{"formula": "hcp Cd", "sg": "P63/mmc", "case": "+0.8% uniaxial strain along [0001]", "xc": "DFT-PBEsol", "mean transverse strain [%]": -0.078}
{"formula": "orthorhombic Cs2SiAs2", "sg": "Ibam", "xc": "DFT-PBEsol", "volume [Å³ per atom]": 34.9, "experimental value": "volume 35.06 Å³/atom (diffraction)"}
{"formula": "NiAs-type vanadium monophosphide", "xc": "DFT-PBE", "density of states within about 0.2 eV of the Fermi level [states/eV per atom]": 0.647}
{"formula": "monoclinic Al(SO4)(OH)", "sg": "C2/c", "xc": "r²SCAN+rVV10", "depth of the polar well [meV per atom]": 0.0, "barrier to reversing the polarisation [meV per atom]": 0.0}
{"formula": "LaC2", "sg": "I4/mmm", "case": "on the lattice of CaC2", "xc": "DFT-PBE", "density of states within about 0.2 eV of the Fermi level [states/eV per atom]": 0.311, "mean Fermi velocity [10⁵ m/s]": 7.656}
{"formula": "rhombohedral Ca4PbO5", "sg": "R-3m", "case": "no spin", "xc": "r²SCAN+rVV10", "density [g/cm³]": 5.17, "cohesive energy [eV/atom]": 5.44}
{"formula": "rhombohedral manganese bismuth telluride", "sg": "R-3m", "xc": "r²SCAN+rVV10", "formation energy [eV per atom]": -0.34}
{"formula": "Ta2B", "sg": "I4/mcm", "xc": "DFT-PBE", "shear modulus [GPa]": 178, "Young's modulus [GPa]": 432}
{"formula": "monoclinic Ti9O", "sg": "Cm", "xc": "DFT-PBE", "formation energy [eV per atom]": -0.54}
{"formula": "monoclinic WMoS3Se", "sg": "Cm", "case": "ultrathin sheet, 2 layers", "xc": "PBE0@PBE", "calculated band gap [eV]": 2.33}
{"formula": "tetragonal SrSiH8", "sg": "I-4m2", "xc": "DFT-PBE", "calculated band gap [eV]": 2.55}
{"formula": "filled skutterudite SrRu4Sb12", "xc": "a learned potential, quasi-harmonic to first order, on a structure that the potential relaxed and DFT didn't", "mean linear thermal expansion at 300 K by a learned potential [10⁻⁶/K]": 8.7, "mean linear thermal expansion from 300 to 1000 K by a learned potential [10⁻⁶/K]": 9.0, "mean Grüneisen parameter at 300 K by a learned potential": 1.60, "thermal pressure coefficient at 300 K by a learned potential [MPa/K]": 2.70, "thermal expansion along a at 300 K by a learned potential [10⁻⁶/K]": 8.7, "thermal expansion along b at 300 K by a learned potential [10⁻⁶/K]": 8.7}
{"formula": "monoclinic Li3Mn3SbO8", "sg": "C2/m", "xc": "DFT-PBEsol", "remark": "doubtful: the gap is so narrow that the bands may be crossed or inverted", "calculated band gap [eV]": 0.09}
{"formula": "rock-salt lanthanum monoselenide", "sg": "Fm-3m", "xc": "PET-OMat-S (machine-learned potential)", "remark": "without LO-TO splitting", "highest zone-center phonon [cm⁻¹]": 175}
{"formula": "trigonal Pd8B", "sg": "P-3m1", "xc": "DFT-r2SCAN", "bulk modulus [GPa]": 177}
{"formula": "tetragonal TaWSi4", "sg": "P4/mmm", "xc": "DFT-PBEsol", "phonon-limited resistivity at 300 K [μΩ cm]": 14.7}
{"formula": "tetragonal CdZnB4S8", "sg": "P-4", "xc": "DFT-r2SCAN", "density [g/cm³]": 3.44, "cohesive energy [eV/atom]": 4.19}
{"formula": "cubic ZrTl3", "sg": "Pm-3m", "xc": "DFT-r2SCAN", "volume [Å³ per atom]": 24.4}
{"formula": "YGaAl2N4", "sg": "Pm", "case": "on the lattice of InGaAl2N4", "xc": "DFT-r2SCAN", "mean distance to the nearest neighbour [Å]": 1.904, "mean distance from the Y site to its 4 nearest neighbours [Å]": 2.163}
{"formula": "hexagonal Th2ScSi6", "sg": "P6/mmm", "xc": "DFT-r2SCAN", "magnetic moment [μB per atom]": 0.00}
{"formula": "trigonal Ag2CoCrO4", "sg": "P-3m1", "xc": "DFT-r2SCAN", "calculated band gap [eV]": 1.18}
{"formula": "rhombohedral RbFe4Ni3As2", "sg": "R-3m", "xc": "DFT-r2SCAN", "shear modulus [GPa]": 38, "Young's modulus [GPa]": 99}
{"formula": "tetragonal CoIrO4", "sg": "P-42_1m", "xc": "DFT-PBE", "calculated band gap [eV]": 0.00}
{"formula": "cubic EuMg2F6", "sg": "Fm-3m", "xc": "DFT-r2SCAN", "density [g/cm³]": 4.41, "cohesive energy [eV/atom]": 5.06}
{"formula": "rock-salt magnesium selenide", "sg": "Fm-3m", "xc": "r²SCAN, averaged at 300 K", "mean hole mass [mₑ]": 0.83}
{"formula": "trigonal PtB8O6", "sg": "P-3", "xc": "DFT-r2SCAN", "density [g/cm³]": 3.57, "cohesive energy [eV/atom]": 6.18, "states at Fermi level [per eV per atom]": 0.099}
{"formula": "alpha-SnO", "sg": "P4/nmm", "case": "sheet, 2 layers", "xc": "DFT (LDA)", "cleavage energy [J/m²]": 0.57}
{"formula": "NaLi2BN2", "sg": "P42/mnm", "xc": "DFT-PBE", "density [g/cm³]": 1.90, "energy above competing phases [meV/atom]": 41, "cohesive energy [eV/atom]": 4.20}
{"formula": "rhombohedral ScAl", "sg": "R-3m", "case": "H_i^{0} defect, under +4.5% of biaxial strain in the (111) plane, 32-atom cell", "xc": "DFT-r2SCAN", "density of states within about 0.4 eV of the Fermi level [states/eV per atom]": 0.554}
{"formula": "cubic Hg3MnSe4", "sg": "P-43m", "xc": "DFT-r2SCAN", "largest atomic moment [μB]": 4.28, "magnetisation [T]": 0.00, "lead of parallel spins over the best other order [meV per magnetic atom]": -18}
{"formula": "orthorhombic Cu3NbTe2S2", "sg": "Cmm2", "case": "H_i defect", "xc": "the study of a defect (r²SCAN+rVV10, against HSE06's band edges)", "defect's formation energy in mid-gap, under the growth that favours it [eV]": 1.95, "formation energy of interstitial H⁺ at the valence-band top [eV]": 1.34}
{"formula": "hexagonal SrHgC4", "sg": "P6/mmm", "xc": "r²SCAN+rVV10", "density [g/cm³]": 5.96, "energy above competing phases [meV/atom]": -22, "cohesive energy [eV/atom]": 5.81, "states at Fermi level [per eV per atom]": 0.27}